DFT results

Formula	Space group	System	Method	Result	experimental value
Ru3Ta	I4/mmm	in the TaAl3 lattice	PBEsol	mean density of states in a window of roughly ±0.2 eV centred on EF 1.256 states/eV per atom; mean Fermi speed 3.617 10⁵ m/s; isotropic shear modulus μ (Hill approximation) 101.5 GPa; modulus of elasticity (Hill average) 261.0 GPa; C11 323.9 GPa; C12 215.6 GPa	-
Pb3Zr5	P6_3/mcm	-	PBEsol	enthalpy of formation -0.33 eV atom⁻¹	formation enthalpy -404 kJ/mol, or -0.524 eV per atom (by direct synthesis calorimetry)
MgO6PtTe	P-31c	-	r2SCAN	rms atomic displacement of magnesium per Cartesian direction at 298 K 0.079 Å; rms atomic displacement of platinum per Cartesian direction at 298 K 0.053 Å; rms atomic displacement of tellurium per Cartesian direction at 298 K 0.054 Å; rms atomic displacement of oxygen per Cartesian direction at 298 K 0.072 Å	-
MgNaSb	P4/nmm	[110] axis strained uniaxially by +2%	HSE06@PBE	calculated minimum vertical band gap 1.741 eV	-
Cs2Na2BaF7	C2/m	-	HSE06	maximum absolute site-projected moment within F spheres 0.61 μ_B	-
MgO4Se	Pnma	point defect O(i)	r2SCAN with HSE06 band edges	(2+/+) charge transition level above the VBM 1.01 eV; (2+/+) charge transition level below the CBM 4.61 eV; (+/0) charge transition level above the VBM 1.62 eV; (+/0) charge transition level below the CBM 4.01 eV; (0/2-) charge transition level above the VBM 3.68 eV; (0/2-) charge transition level below the CBM 1.94 eV	-
AgAuS2Tl	P2/c	-	r2SCAN	enthalpy of formation -0.19 eV atom⁻¹	-
InNiO3 (11-20)	R3c	5.2 Å thick layer	HISS	surface EA 5.91 eV	-